r²SCAN gives BaSnN₂ [P4/nmm, no. 129] (keeping the BaTiN₂ lattice) a calculated lowest direct bandgap of 0.537 eV.
TM gives a thin (010)-oriented layer of AgAlTe₂ (around 9 Å thick, {110} surface in the parent cubic setting, substitutional S on the outermost Te sites) a calculated lowest direct bandgap of 1.506 eV.
HSE06+D3(BJ) gives Te₄As₃PI₄ [P3m1, no. 156] (+0.8% axial strain in the [1-100] direction) a calculated lowest direct bandgap of 1.448 eV.
evGW@r2SCAN gives ordered Ge₀.₇₅Si₀.₂₅C [P-6m2, no. 187] (+2% axial strain in the [11-20] direction) a calculated lowest direct bandgap of 2.171 eV.
HSE predicts that rhombohedral LaGaO3 [R-3c] (at 10 GPa) has a calculated lowest direct bandgap of 6.259 eV. Experiment gives LaGaO3 (Pnma) at ambient pressure a band gap of 4.4 eV.
GGA-PBEsol gives ordered Hf₀.₂₅Zr₀.₂₅Ti₀.₅O₂ [P-42m, no. 111] a calculated lowest direct bandgap of 2.415 eV.
HSE predicts that YScCSe [P63mc] has a calculated lowest direct bandgap of 1.220 eV.
HSE06@PBE predicts that HfZrO2Se2 [Pmm2] (at 2 GPa) has a calculated lowest direct bandgap of 1.837 eV.